Calculated properties

CrNdGeO5 in Pbam
functional: hybrid DFT (HSE06)
remark: 4f levels left out
theoretical band gap: 4.7 eV

HgPSeS2 in P-1
functional: r2SCAN+rVV10
volume: 24 Å³ per atom

fcc Cu (100)/orthorhombic Pd7Se4 (010) interface
functional: r2SCAN+rVV10
work of separation: 2.64 J/m²
shortest distance across: 2.48 Å
contact potential: -0.390 eV

BiYSe3 in P2_1/m
functional: r2SCAN+rVV10
formation energy: -1.3 eV per atom

AuCuCs2I6 in I4/mmm
functional: r2SCAN+rVV10
electron effective mass: 0.46 electron masses

Cu2HgSiSe2S2 in C2
functional: DFT (r2SCAN)
volume: 21 Å³ per atom

Hf2TiRh3 in P-3m1
functional: DFT (r2SCAN)
reflectance (450 nm): 36 %
reflectance (550 nm): 32 %
reflectance (633 nm): 41 %
reflectance (650 nm): 46 %

V3MgO8 in C2/m
functional: DFT (r2SCAN)
volume: 12 Å³ per atom

WAu2SiTe5 in P-1
functional: r2SCAN+rVV10
volume: 28 Å³ per atom

HfCs2F6 in P-3m1, (01-11) surface plane, terminated by 2 F, with F beneath
functional: DFT (r2SCAN)
outer atoms move out from slab middle (F): -0.09 Å

ScPoBr in Pmmn
functional: r2SCAN+rVV10 shifted to the HSE06 gap
refractive index at long wavelengths: 2.86
electronic permittivity: 8.20
refractive index at 589 nm: 3.46
birefringence at long wavelengths: 0.606
birefringence at 589 nm: 0.965
onset of direct absorption at 1 per μm: 1.38 eV

Ti4Ru5Zn in P4/mmm
functional: DFT (r2SCAN)
permittivity at 633 nm (ε1): 23
permittivity at 633 nm (ε2): 31

BeO, O diffusion via vacancies, wurtzite, charge state +2
functional: CCSD(T) embedded in RPA+
remark: not checked against measurements
migration barrier (one hop, over the shortest distance, 2.68 Å): 2.28 eV

MgCa3Se4 in P4/mmm, n-type carriers
functional: HSE06 + spin-orbit coupling
highest power factor over relaxation time (with a coefficient of at least 100 microvolt per K, 300 K): 5.0 ×10¹⁰ W/(m K² s)
highest power factor over relaxation time (with a coefficient of at least 100 microvolt per K, 600 K): 19 ×10¹⁰ W/(m K² s)
highest power factor over relaxation time (with a coefficient of at least 100 microvolt per K, 900 K): 44 ×10¹⁰ W/(m K² s)

cubic CaS (100)/cubic Ge (100) interface
functional: r2SCAN+rVV10
work of separation: 0.948 J/m²
shortest distance across: 2.51 Å
interface dipole: -1.85 eV

CuRh2Ge in Fm-3m, Fe-for-Rh substitution, 1 in 16
functional: hybrid DFT (HSE06)
substitution energy: 1.1 eV

SnGeTiO6 in P312
functional: DFT-PBEsol
theoretical smallest direct gap: 2.336 eV

Zn5HfSc4 in P4/mmm
functional: DFT (r2SCAN)
elastic constant (C11): 123 GPa
elastic constant (C12): 74.0 GPa
elastic constant (C13): 71.4 GPa
elastic constant (C33): 126 GPa
elastic constant (C44): 78.7 GPa
elastic constant (C66): 77.5 GPa

ZnRh4Ti5 in P4/mmm
functional: DFT (r2SCAN)
nearest neighbours (Ti–Rh): 2.67 Å
nearest neighbours (Ti–Zn): 2.71 Å

CdCu2SiS4 in I-42m
functional: DFT (r2SCAN)
vibrational free energy (50 K): 41 meV/atom
vibrational free energy (100 K): 38 meV/atom
vibrational free energy (200 K): 21 meV/atom
vibrational free energy (298 K): -6 meV/atom
vibrational free energy (600 K): -128 meV/atom
vibrational free energy (1000 K): -348 meV/atom

Cu4La5P4O4Cl2 in I4/mmm
functional: DFT (r2SCAN)
interband ε2 (3 eV): 8.5
interband ε2 (5 eV): 4.0

Sc5Ge3C in P63/mcm
functional: DFT (r2SCAN)
states at the Fermi level per eV per atom of its element (Sc 3d): 0.71
states at the Fermi level per eV per atom of its element (Ge 4s): 0.007
states at the Fermi level per eV per atom of its element (Ge 4p): 0.45
states at the Fermi level per eV per atom of its element (C 2p): 0.43

NaCl-type HoS (100) on rhombohedral RbHoS2 (10-11)
functional: r2SCAN+rVV10 with HSE06 band edges
remark: this method failed a lab check: a barrier's change between two metals on one substrate; 4f levels left out
electron barrier: 0.09 eV
hole barrier: 3.07 eV

Sr2SiS4 in P2_1/m
functional: hybrid DFT (HSE06)
theoretical least direct gap: 4.16 eV
theoretical band gap with spin-orbit coupling: 3.95 eV
experimental value: optical gap = 4.35 eV (roughly, the onset of absorption, at an unstated temperature, by diffuse reflectance, on a powder), band gap = 4.35 eV (monoclinic P21/m, powder, diffuse reflectance)